Computed values

When MgCrRh14 (P4/mmm) is calculated with r2SCAN meta-GGA, the Cr 3d PDOS at E$_F$ (states/eV/Cr atom) is 0.84 and the Rh 4d PDOS at E$_F$ (states/eV/Rh atom) is 1.05.

We ran r2SCAN+rVV10 with HSE06 band edges on the BaSnF6(11-20) (R-3)/CaCd2P2(0001) (P-3m1) interface and found that its hole barrier from the film into the substrate is -6.87 eV and its electron barrier from the substrate into the film is -0.739 eV.

When NiZr$_2$S$_4$ (nickel zirconium sulfide) (Cm, #8) is calculated with r2SCAN meta-GGA, the vibrational Helmholtz free energy at 50 K is 42 meV atom⁻¹, the vibrational Helmholtz free energy at 100 K is 40 meV atom⁻¹, the vibrational Helmholtz free energy at 200 K is 26 meV atom⁻¹, the vibrational Helmholtz free energy at 298 K is 3 meV atom⁻¹, the vibrational Helmholtz free energy at 600 K is -108 meV atom⁻¹ and the vibrational Helmholtz free energy at 1000 K is -315 meV atom⁻¹.

We ran r2SCAN+rVV10 on the monoclinic As$_2$Te$_3$ (201)/tetragonal CuGaTe$_2$ (110) interface and found that its work of separation W$_{sep}$ is 0.25 J/m², its minimum atom–atom distance between film and substrate is 2.75 Å and its interface dipole barrier is -0.45 eV.

When Ba3Ti on amorphous HfO2 is calculated with r2SCAN with HSE06 band edges (remark: a learned potential made the glass; doubtful), the p-SBH is 4.61 eV.

When the tetragonal InPS$_4$ (100)/orthorhombic GeSe (100) interface is calculated with r2SCAN+rVV10, the work of separation W$_{sep}$ is 0.18 J/m², the minimum atom–atom distance between film and substrate is 3.28 Å and the interface dipole barrier is -0.01 eV.

We ran r2SCAN+rVV10 on the cubic TaC (100)/orthorhombic AgCu$_2$PS$_4$ (110) interface (remark: this method failed a lab check: work of separation) and found that its work of separation W$_{sep}$ is 0.65 J/m².

When keatite (SiO2) (P43212) is calculated with CHGNet 0.3.0 (machine-learned potential), the volume per atom is 15 Å3/atom. When it is measured, the volume is 13.22 Å³/atom (293 K, diffraction).

We ran r2SCAN+U on Li$_2$CoRh$_2$O$_6$ (lithium cobalt rhodium oxide) (C2/m, #12) and found that its electric field gradient V$_{zz}$ at Li is 0.064 ×10²¹ V/m², its electric field gradient asymmetry η at the lithium nucleus is 0.06, its modulus of the lithium nuclear quadrupole coupling e²Qq/h is 0.062 MHz, its highest NQR transition frequency for Li is 0.031 MHz, its electric field gradient V$_{zz}$ at Co is -2.97 ×10²¹ V/m² and its electric field gradient asymmetry η at the cobalt nucleus is 0.08.

When W on Hf's site next to a vacancy of Hf in HfZrO4 (Pc) (an ordered alloy) is calculated with HSE06 hybrid DFT (remark: W_Hf–v_Hf can rearrange into a lower defect; v_Hf can rearrange into a lower defect; a level of W_Hf–v_Hf may be missing), the pairing energy (E$_F$ = E$_v$ + E$_g$/2, > 0 is attractive) is 1.69 eV.

When the (111) surface of Nb3Si2 (P4/mbm) is calculated with r2SCAN meta-GGA, the vacuum work function is 4.4 eV.

When a (010)-oriented intermetallic Fe$_5$Ir surface (Cmmm, #65) (2 Fe termination above FeIr) is calculated with r2SCAN meta-GGA, the Δz of surface Fe (positive away from the slab center) is -0.05 Å.

When intermetallic MgAuCd$_2$ (I4/mmm, #139) is calculated with r2SCAN meta-GGA, the density is 9.69 g/cm³, the decomposition energy ΔE$_d$ (compound minus competing phases) is 80 meV atom⁻¹, the E$_{coh}$ is 2.04 eV/atom and the DOS at E$_F$ is 0.30 per eV per atom.

We ran r2SCAN meta-GGA on MgInAlO4 (R3m) (+2% uniaxial strain along [0001]) and found that its average transverse strain is -0.569 %.

When BaSnO$_3$ (barium tin oxide) (R-3, #148) is calculated with DD-r2SCANH, the calculated bandgap energy is 5.7 eV. Measurements on BaSnO3 (cubic perovskite, Pm-3m) find a band gap of 3.0 eV (indirect, approximate).

We ran HISS on a (0001)-oriented intermetallic Rh$_2$NiAl$_4$ surface (R-3m, #166) (20.0 Å thick) and found that its calculated bandgap energy is 0.0 eV.